[r²SCAN] TaV5 (space group P63/mmc): volume = 14.3 Å³/atom
[r²SCAN] Sr3GeO (space group #62): volume = 25.8 Å³/atom; vs measured: volume 25.73 Å³/atom (diffraction)
[r²SCAN] YMg5Rh2 (space group Immm): width of hyperbolic range = 0.00 eV, mean interband ε2 from 800 to 2500 nm = 46
[r2SCAN+rVV10] RuY6I10 (space group #2): mean Bader charge (Y) = 1.70 e, mean Bader charge (Ru) = -2.97 e, mean Bader charge (I) = -0.72 e
[r²SCAN] AuCu14Mn (space group #38): volume = 12.1 Å³/atom
[r2SCAN+U] MnCsF4 (space group #85): highest phonon frequency = 687 cm-1, highest longitudinal phonon frequency at gamma = 678 cm-1, mean phonon frequency = 240 cm-1, Debye temperature of the mean phonon frequency = 460 K, widest phonon gap = 48 cm-1, zero point energy = 44.6 meV/atom
[r²SCAN] AgLa4LiO8 (space group #65): energy above hull = 0.0 meV/atom, cohesive energy = 6.00 eV/atom, density = 6.43 g/cm³
[r²SCAN] InNbHfC (space group #164): shear modulus = 106 GPa, Young's modulus = 258 GPa
[r²SCAN] ZnCuCa2 (space group #38): elastic constant (C11) = 64.7 GPa, elastic constant (C12) = 28.3 GPa, elastic constant (C13) = 27.1 GPa, elastic constant (C22) = 47.4 GPa, elastic constant (C23) = 30.4 GPa, elastic constant (C33) = 48.1 GPa
[r²SCAN] NdPr4N5 (space group #79): mean electron mass = 0.11 m_e
[r²SCAN] OsRuNbEr (space group #216): energy of formation = -0.37 eV/atom
[r2SCAN+rVV10] LaAgCs2I6 (space group #164): band centre from the valence band top (filled shells, La 4f) = -1.15 eV, electrons per atom (filled shells, I 5p) = 5.5, band centre from the valence band top (filled shells, I 5p) = -1.66 eV
[OFR2] AlZnPd2Sr(100) (space group #119), 6.3 Å film (remark: doubtful: it includes the strain energy of another functional's geometry): surface energy = 1.06 J/m2
[r²SCAN] Sn4Mg4Ba3 (space group #71), tin-119 Mössbauer spectra: mean isomer shift against CaSnO3 or SnO2 = 1.86 mm/s
[r²SCAN] InRuNiSc (space group #47): states at the Fermi level per eV per atom of its element (Sc 3d) = 0.16, states at the Fermi level per eV per atom of its element (Ni 3d) = 0.14, states at the Fermi level per eV per atom of its element (Ru 4d) = 0.18, states at the Fermi level per eV per atom of its element (In 5s) = 0.010, states at the Fermi level per eV per atom of its element (In 5p) = 0.12
[r²SCAN] Ti5Mn2Ga (space group I4/mmm): electrons per atom (filled shells, Ti 3d) = 2.9, band centre from the Fermi level (filled shells, Ti 3d) = -1.66 eV, electrons per atom (filled shells, Mn 3d) = 6.0, band centre from the Fermi level (filled shells, Mn 3d) = -1.59 eV, electrons per atom (filled shells, Ga 4s) = 1.2, band centre from the Fermi level (filled shells, Ga 4s) = -6.87 eV